DFT results

With DFT (r2SCAN), we obtain for SrTiV2O8 [C2/m, No. 12] an energy separation between the two highest valence bands of 0.11 eV.

With r2SCAN with HSE06's shift, we obtain for amorphous Zr53Sr47 oxynitride with 17% N (remark: a learned potential made the glass) a calculated optical band gap Eg from the Tauc plot of 3.799 eV and a refractive index n at λ = 633 nm of 2.057.

Calculations on an orthorhombic TiSi (001)/trigonal CaMg2As2 (0001) junction with r2SCAN+rVV10 (remark: this method failed a lab check: work of separation) yield a work of interfacial separation of 1.29 J/m^2.

Calculations on Hf3Mn2Ga6 [Pmmn] with DFT (r2SCAN) yield a heat of formation of -0.46 eV atom⁻¹.

With HSE06+SOC, we obtain for conduction electrons in ordered Hg0.5Cd0.5O [R-3m, No. 166] a thermopower at 300 K for a doping level of 1e+18 cm⁻³ of -367 uV/K, a thermopower at 300 K for a doping level of 1e+19 cm⁻³ of -180 uV/K and a thermopower at 300 K for a doping level of 1e+20 cm⁻³ of -53 uV/K.

Calculations on NaLi2Ba3SbBi2 [Cm] with hybrid DFT (HSE06) yield a calculated band-gap energy of 1.17 eV.

Calculations on a neutral vacant O site (site 1 of 6) in Ta2NbVO10 [Amm2, No. 38] (28-atom supercell) with DFT (PBEsol) yield a net μ_spin per cell of 2 μ_B and a maximum site-projected spin moment of 0.844 μ_B.

As measured, unstrained TaCo2Al (Fm-3m) has a saturation moment per atom of 0.375 μB. With PBEsol+SOC, we obtain for TaCo2Al [Fm-3m] (-1.5% uniaxial strain along [110]) a total magnetic moment per atom of 0.48 Bohr magnetons per atom.

With OFR2, we obtain for InPSnS [R3m, No. 160] a DOS within ~0.2 eV of EF of 0.169 states/eV per atom and a mean magnitude of the group velocity on the Fermi surface of 4.883 10⁵ m/s.

With DFT (r2SCAN), we obtain for Y3Cu4Ge2Si2 [Immm] a Ge 4p orbital occupancy per atom of 3.1, a normalized first moment of the occupied Ge 4p projected density of states about EF of -2.77 eV, a Si 3p orbital occupancy per atom of 3.4 and a normalized first moment of the occupied Si 3p projected density of states about EF of -3.09 eV.

With hybrid DFT (HSE06), we obtain for a pair made of an O-on-As substitution and a Be-on-Ga substitution in GaAs a pairing energy (energy cost of separating the pair) for Be_{Ga}^{-1} + O_{As}^{+1} ⇌ (Be_{Ga}-O_{As})^{0} of 0.61 eV.

With DFT (r2SCAN), we obtain for Nb4Ni2N [Fd-3m, No. 227] a phonon free energy at 50 K of 45 meV per atom, a phonon free energy at 100 K of 43 meV per atom, a phonon free energy at 200 K of 30 meV per atom, a phonon free energy at 298 K of 7 meV per atom, a phonon free energy at 600 K of -103 meV per atom and a phonon free energy at 1000 K of -307 meV per atom.

Calculations on holes in RbTmS2 [R-3m] with r2SCAN+SOC yield a thermopower at 300 K for a doping level of 1e+18 cm⁻³ of 501 uV/K, a thermopower at 300 K for a doping level of 1e+19 cm⁻³ of 309 uV/K, a thermopower at 300 K for a doping level of 1e+20 cm⁻³ of 154 uV/K and a thermopower at 300 K for a doping level of 1e+21 cm⁻³ of 46 uV/K.

With HSE06+SOC, we obtain for holes in the valence band of Ir3Ge7 [Im-3m, No. 229] a peak τ-scaled power factor σS²/τ at 300 K of 8.0 ×10¹⁰ W/(m K² s), a peak τ-scaled power factor σS²/τ at 600 K of 17 ×10¹⁰ W/(m K² s) and a peak τ-scaled power factor σS²/τ at 900 K of 21 ×10¹⁰ W/(m K² s).

With DFT (r2SCAN), we obtain for Ba2NiZn6 [P-3m1] an imaginary dielectric function ε2 (interband only) at 0.5 eV of 74, an imaginary dielectric function ε2 (interband only) at 0.75 eV of 57, an imaginary dielectric function ε2 (interband only) at 1 eV of 25, an imaginary dielectric function ε2 (interband only) at 1.25 eV of 23, an imaginary dielectric function ε2 (interband only) at 1.5 eV of 18 and an imaginary dielectric function ε2 (interband only) at 2 eV of 12.

With r2SCAN+rVV10 with HSE06 band edges, we obtain for a vacant Te site in HgTe [P3221, No. 154] (remark: further charges may be stable) a ZPL for capture of a valence-band hole (initial charge state -2) of 0.60 eV, a Franck–Condon relaxation energy on hole trapping by the -2 charge state of 0.37 eV, an average phonon energy for hole capture in charge state -2 of 5 meV, a lower bound to the Huang-Rhys S factor for hole capture at a centre in charge state -2 of 68.9 and a classical barrier height Eb for nonradiative h⁺ capture at q = -2 of 0.04 eV.